First-principles data

PBE predicts that La4O9Y2 (R3) has a calculated lowest direct bandgap of 4.117 eV.

PW91 predicts that a (110)-oriented Ba2NbO6Y surface (Fm-3m) (11.9 Å slab) has a calculated lowest direct bandgap of 2.865 eV. In experiments on bulk Ba2NbO6Y (Fm-3m), the band gap is 3.8 eV (powder, diffuse reflectance).

GW (G₀W₀@PBE) gives B1 SSr (uniaxial strain ∥ [001]: +1%) a calculated lowest direct bandgap of 4.407 eV. In the lab, unstrained SSr (NaCl structure, Fm-3m) shows a smallest direct gap of 4.83 eV (2 K, at X).

r²SCAN predicts that ZnTe (F-43m) has a calculated lowest direct bandgap of 1.848 eV. As measured, it has a band gap of 2.25 eV (cubic, 300 K).

LDA gives AlBN2 (P-4m2) a calculated lowest direct bandgap of 2.965 eV.

RPBE gives Cd4HgTe5 (I-4) a calculated lowest direct bandgap of 0.608 eV. Experimentally, Cd4HgTe5 (alloy, F-43m) has a band gap of 1.05 eV (300 K, optical transmission).

GW (G₀W₀@PBE) gives K2Te (Fm-3m) (at a pressure of 1.5 GPa) a calculated lowest direct bandgap of 4.035 eV.

HSE06@PBE gives a (0001)-oriented phenacite-type Ge3N4 surface (4.6 Å slab) a calculated lowest direct bandgap of 1.515 eV.

HSE06@PBE predicts that WMoS2Se2 (P3m1) (-1% biaxial strain in the (0001) plane) has a calculated lowest direct bandgap of 2.256 eV. Experiment gives WMoS2Se2 (alloy, P63/mmc) an optical gap of 1.74 eV (nanostructure, UV-Vis absorbance).

GW (G₀W₀@PBE) predicts that NaCl-type CaTe has a calculated lowest direct bandgap of 3.974 eV.

HSE06 predicts that HgMgS2 (P-4m2) ((001) in-plane biaxial strain of +1%) has a calculated lowest direct bandgap of 2.091 eV.

GW (G₀W₀@PBE) gives AlInP2 (P3m1) a calculated lowest direct bandgap of 2.365 eV. In experiments on Al0.5In0.5P (alloy, F-43m), the smallest direct gap is 2.61 eV (film, 6e+17 carriers per cm³, p-type cladding layer in laser structure, photoreflectance).